Simulation summary

In₃Ga₄AlP₈ (Pm), shear strain of +6.75% between the [100] and [010] directions by HSE06@PBE => calculated energy band gap 1.6 eV
SrMn₄F₁₂ (Im3̄m) by r²SCAN+U => calculated energy band gap 0.0 eV
Ba₂FeH₆ (Fm3̄m) by r²SCAN => calculated energy band gap 1.6 eV
MgO (Fm3̄m), -2% uniaxial deformation along [001] by CAM-B3LYP => calculated energy band gap 10.1 eV; vs experimental value: unstrained MgO (rock-salt, Fm-3m): band gap = 7.8 eV (approximate)
InGa3P2Sb2 (Cmm2) by GGA-PBEsol => calculated energy band gap 0.0 eV
Mg₂Zn₃S₄Se (R3m) by HSE06 => calculated energy band gap 3.0 eV
Ag₃RuS₈ (R3̄) by r²SCAN+rVV10 => calculated energy band gap 0.0 eV
SnSi₅C₆ (P3m1) by GW (G0W0 from r²SCAN) => calculated energy band gap 1.6 eV
ordered Cs₁.₅K₀.₅Po (P4̄m2) by HSE06 => calculated energy band gap 2.1 eV
In₀.₂₅Ga₀.₇₅Se (P6₃/mmc), disordered solid solution by HSE06 => calculated energy band gap 1.7 eV
2H-MoTe₂ (P6₃/mmc) by HSE06 => calculated energy band gap 1.2 eV; vs experimental value: band gap = 0.83 eV (2H hexagonal)
Tl₂NiTiO₆ (C2/m) by HSE06 => calculated energy band gap 1.7 eV
ordered Rb₀.₆Na₀.₄I (Immm) by HSEsol => calculated energy band gap 4.2 eV
Cs2HgFeBr6 (I4/mmm) by HSE06 => calculated energy band gap 1.9 eV
MgSnN2 (I-42d) by HSE06 => calculated energy band gap 2.2 eV; vs experimental value: MgSnN2 (alloy, Fm-3m): band gap = 2.3 eV
AlB (R3m) by HISS => calculated energy band gap 0.0 eV
ordered Mg₀.₂₅Zn₀.₇₅S (P4̄3m) by HSE06 => calculated energy band gap 3.6 eV; vs experimental value: Mg0.25Zn0.75S (alloy, P63mc): band gap = 3.95 eV (film, 300 K, optical transmission)
Nb₀.₅Ta₀.₅S₂ (P6₃/mmc), disordered solid solution by HSE06 => calculated energy band gap 0.5 eV
IrTeS₂ (C2/m) by HSE06 => calculated energy band gap 0.0 eV
delafossite CuInO₂ (R3̄m), -1.5% uniaxial deformation along [11̄00] by HSE06 => calculated energy band gap 1.7 eV
Tl₂Cu₂SnSe₄ (C2/m) by HSE06 => calculated energy band gap 0.0 eV
TaP (Cmcm), (001) in-plane biaxial strain of -2% by r²SCAN => calculated energy band gap 0.0 eV; vs experimental value: unstrained TaP (I41md): band gap = 0 eV (metallic, no gap)
Ba₂SrO₃ (Immm), -1.5% uniaxial deformation along [010] by HSE06 => calculated energy band gap 3.4 eV
Pb₃O₄ (Pbam) by GGA-PBEsol => calculated energy band gap 0.9 eV; vs experimental value: Pb3O4 (P42/mbc): band gap = 2.1 eV (powder, optical)
ordered Hf₀.₅Ti₀.₅Pd₂ (Pmma) by r²SCAN (remark: doubtful: it relaxed to a cell whose proportions differ from the given one's by over 8%) => calculated energy band gap 0.0 eV
monazite-type BiPO₄, non-spin-polarized by r²SCAN => calculated energy band gap 4.4 eV; vs experimental value: BiPO4 (P21/c): band gap = 4.49 eV (powder, diffuse reflectance)
TiVW (P4/nmm), (100) surface, 6.2 Å film by HSE06 => calculated energy band gap 0.0 eV
PaPuO₄ (R3̄m) by HSE06 => calculated energy band gap 2.0 eV
Mg₂SiGeO₆ (C2/m) by GW (G0W0 from r²SCAN) => calculated energy band gap 6.7 eV
GeSi₄H₂I (C2/m) by r²SCAN+rVV10 => calculated energy band gap 1.4 eV
Ti₄GaSnN₂ (P6̄m2), in the Zr₄GaSnN₂ lattice by r²SCAN+SOC => calculated energy band gap 0.0 eV
Rb₂BaPu₃O₁₂ (R3̄m) by HSE06 => calculated energy band gap 2.8 eV